First-principles data

trigonal ZrTi2S6 [P-31m, #162] by DFT-HSE06 → calculated direct band gap 1.55 eV
trigonal ZnNi(CN)2 [P3m1, #156] by DFT-HSE06 → calculated direct band gap 0.53 eV
chalcopyrite ZnSnAs2 [I-42d, #122] by DFT-PBE → single-crystal elastic constant C44 39.96 GPa, isotropic Poisson ratio (VRH) 0.262, longitudinal acoustic velocity (polycrystalline average) 4.233 km/s, isotropic aggregate VS 2.405 km/s, Debye temperature from elastic wave velocities 267.9 K; vs experimental value: transverse speed of sound 2.49 km/s, Debye temperature 271 K (chalcopyrite)
monoclinic CsCuMnF6 [C2/c, #15] by r²SCAN+U → cell volume per atom 15.6 Å^3/atom
half-Heusler MgNiSb by r²SCAN, for the best-conducting or the mean polarisation → Epl of the lowest plasmon mode (best-conducting or average polarization) 2.11 eV
B2 NiGa [Pm-3m, #221] by DFT-PBE → mean density of states in a window of roughly ±0.2 eV centred on EF 0.428 states/eV per atom, mean Fermi velocity ⟨vF⟩ 6.971 10⁵ m/s
NaHS [R3m] by DFT-HSE06 → calculated energy band gap 4.40 eV
CsCl-type CsF [Pm-3m] by DFT-r2SCAN → density 5.25 g cm⁻³, formation energy with respect to competing phases 72 meV per atom, cohesive energy Ec 3.56 eV per atom; vs experimental value: CsF (Fm-3m): density 4.64 g/cm³ (single crystal), cohesive energy 711 kJ/mol (heats of formation)
orthorhombic LiAgO2 [Pnma, #62] by r²SCAN+rVV10 → formation energy from the elements -0.84 eV per atom
rhombohedral perovskite LaAlO3, 4 GPa by DFT-PBEsol → volume change -1.929 %
triclinic Zn4O(BO3)2 [P1, #1] by DFT-r2SCAN → formation energy from the elements -1.96 eV per atom
monoclinic LaWN3 [C2/c, #15] by DFT-HSE06 → calculated direct band gap 2.70 eV; vs experimental value: LaWN3 (R3c): smallest direct gap 2.2 eV (powder)
cubic Ge5C3 [P-43m, #215] by PET-OMAD-S (machine-learned potential) → G_VRH 87.83 GPa, Young's modulus (Voigt–Reuss–Hill average) 215.7 GPa, maximum zone-centre phonon frequency ω_max of the modelled cell 626.3 cm⁻¹, ΔE_mix vs. Fd-3m Ge and Fd-3m C 565.0 meV per atom, isotropic Poisson ratio (VRH) 0.228, Vickers hardness HV from an empirical formula 13.26 GPa
monoclinic Ag2CuF6 [P2_1/c, #14] by DFT-r2SCAN → density 5.49 g cm⁻³, cohesive energy Ec 3.14 eV per atom
tetragonal PtS [P4_2/mmc, #131], 2.5 GPa by DFT-PBE → cell volume per atom 18.7 Å^3/atom; vs experimental value: PtS (P42/mmc) at ambient pressure: volume 18.36 Å³/atom (diffraction)
cubic ScIrTe [F-43m, #216] by DFT-r2SCAN → cell volume per atom 20.9 Å^3/atom
CsGdS2 [P63/mmc] by DFT-PBE → density 4.89 g cm⁻³, formation energy with respect to competing phases -133 meV per atom, cohesive energy Ec 4.48 eV per atom
orthorhombic P2S [C222_1, #20] by r²SCAN+rVV10 → calculated direct band gap 2.05 eV
orthorhombic ScNiPd4H4 [Cmmm, #65] by DFT-r2SCAN → cell volume per atom 9.9 Å^3/atom
Tl2CdSnSe4 [I-42m] by DFT-r2SCAN → high-frequency dielectric constant 8.11, minimum optical phonon frequency at q = 0 19 cm⁻¹, maximum phonon frequency ω_max 248 cm⁻¹
cubic Ra2AuSb [Fm-3m, #225] by DFT-HSE06 → calculated energy band gap 1.11 eV
orthorhombic Pb3HgS4 [Amm2, #38] by DFT-PBEsol → density 7.69 g cm⁻³
tetragonal RbK3Nb4N8 [P-4, #81] by DFT-HSE06 → formation energy from the elements -0.85 eV per atom
tetragonal RhPtAg2Cd4 [P4/mmm, #123] by r²SCAN+rVV10 → density 11.52 g cm⁻³, formation energy with respect to competing phases 25 meV per atom, cohesive energy Ec 3.13 eV per atom, DOS at the Fermi level 0.35 per eV per atom
cubic AgSbO3 [Fd-3m, #227] by DFT-r2SCAN → formation energy from the elements -1.15 eV per atom
cubic SrF2 [Fm-3m], -0.8% biaxial strain in the (001) plane by DFT (LDA) → wavenumber of the lowest-lying optical phonon at the Brillouin zone centre (negative if imaginary) 250.6 cm⁻¹
orthorhombic LiNiPd2 [Cmmm, #65] by DFT-r2SCAN → calculated energy band gap 0.00 eV
trigonal Cs7FeO2 [P3, #143] by DFT-r2SCAN → largest atom-resolved magnetic moment 3.54 μ_B, volume magnetization μ0M 0.00 T, unsigned degree of spin polarisation at EF 8 %
hexagonal CsSnAs [P6_3mc, #186] by GW (G₀W₀@PBE) (remark: doubtful: the step to a band edge, which was taken from another method's bands, may not hold here) → calculated energy band gap 0.29 eV
orthorhombic LiBF4 [Pnma, #62] by DFT-r2SCAN → density 2.49 g cm⁻³, formation energy with respect to competing phases -80 meV per atom, cohesive energy Ec 5.06 eV per atom; vs experimental value: LiBF4 (orthorhombic): density 1.967 g/cm³
Li2CN2 [I4/mmm], +1.8% shear strain between [100] and [001] by WC → E_strained − E_unstrained 0.077 meV per atom, stress in shear 0.109 GPa
orthorhombic KSrPdSb [Ama2, #40] by DFT-r2SCAN → density 4.91 g cm⁻³, formation energy with respect to competing phases 92 meV per atom, cohesive energy Ec 3.06 eV per atom